Computed values

Q: What does HSE06 give for CoB [F-43m]?
A: The theoretical minimum vertical gap between the valence and conduction bands is 0.74 eV.

Q: What does HSE06 give for copper tin iodide (Cu2SnI4) [No. 12]?
A: The theoretical minimum vertical gap between the valence and conduction bands is 2.89 eV, the theoretical E_g^SOC is 2.37 eV and the theoretical minimum vertical band gap in the presence of SOC is 2.70 eV.

Task: estimate the HSE06 result for potassium barium neptunium sulfide (K2BaNp2S7) [No. 139].
Answer: theoretical minimum vertical gap between the valence and conduction bands 1.17 eV

Task: estimate the HSE06 result for NdSb5O12 [No. 166] (remark: 4f levels left out).
Answer: theoretical minimum vertical gap between the valence and conduction bands 4.93 eV, theoretical E_g^SOC 4.68 eV and theoretical minimum vertical band gap in the presence of SOC 4.92 eV

Q: What does r2SCAN+rVV10 give for C15H17N3O3S [No. 2]?
A: The theoretical minimum vertical gap between the valence and conduction bands is 2.20 eV.

Task: estimate the r²SCAN result for francium sodium fluoride (FrNaF2) [No. 129].
Answer: theoretical minimum vertical gap between the valence and conduction bands 6.04 eV, theoretical E_g^SOC 5.62 eV and theoretical minimum vertical band gap in the presence of SOC 5.79 eV

Task: estimate the HSE06 result for H6O2UF6 [No. 12].
Answer: theoretical minimum vertical gap between the valence and conduction bands 3.70 eV

Task: estimate the GW (G0W0@HSE06) result for CdHg2Se2S [No. 36].
Answer: theoretical minimum vertical gap between the valence and conduction bands 0.83 eV, Z factor at the valence band edge 0.74 and Z_CBM 0.77

Task: estimate the vdW-DF3-opt2 result for barium manganese antimonide (BaMn2Sb2) [No. 139].
Answer: theoretical minimum vertical gap between the valence and conduction bands 0.25 eV
When it is measured, the band gap is 0.41 eV (tetragonal ThCr2Si2-type, four-probe electrical resistivity).

Q: What does r2SCAN+rVV10 give for cesium potassium platinum sulfide (CsKPtS2) [No. 44]?
A: The theoretical minimum vertical gap between the valence and conduction bands is 2.08 eV and the theoretical E_g^SOC is 1.47 eV.

Task: estimate the r²SCAN result for Nd6N3S4Br [Pnma] (remark: 4f levels left out).
Answer: theoretical minimum vertical gap between the valence and conduction bands 1.85 eV

Q: What does HSE06 give for thallium phosphide (Tl3P11) [No. 8]?
A: The theoretical minimum vertical gap between the valence and conduction bands is 1.17 eV, the theoretical E_g^SOC is 0.72 eV and the theoretical minimum vertical band gap in the presence of SOC is 1.04 eV.

Q: What does HSE06 give for TaMgLaSrO6 [No. 7]?
A: The theoretical minimum vertical gap between the valence and conduction bands is 5.83 eV, the theoretical E_g^SOC is 5.77 eV and the theoretical minimum vertical band gap in the presence of SOC is 5.77 eV.

Task: estimate the HSE06 result for SrCoHf2N4 [Cmcm].
Answer: theoretical minimum vertical gap between the valence and conduction bands 1.41 eV and theoretical E_g^SOC 1.12 eV

Q: What does r²SCAN give for barium rhodium hydride (Ba3Rh2H12) [No. 164]?
A: The theoretical minimum vertical gap between the valence and conduction bands is 3.38 eV.

Task: estimate the HSE06 result for chalcopyrite zinc tin arsenide [No. 122].
Answer: theoretical minimum vertical gap between the valence and conduction bands 0.67 eV
Experimentally, it has a band gap of 0.59 eV (single crystal).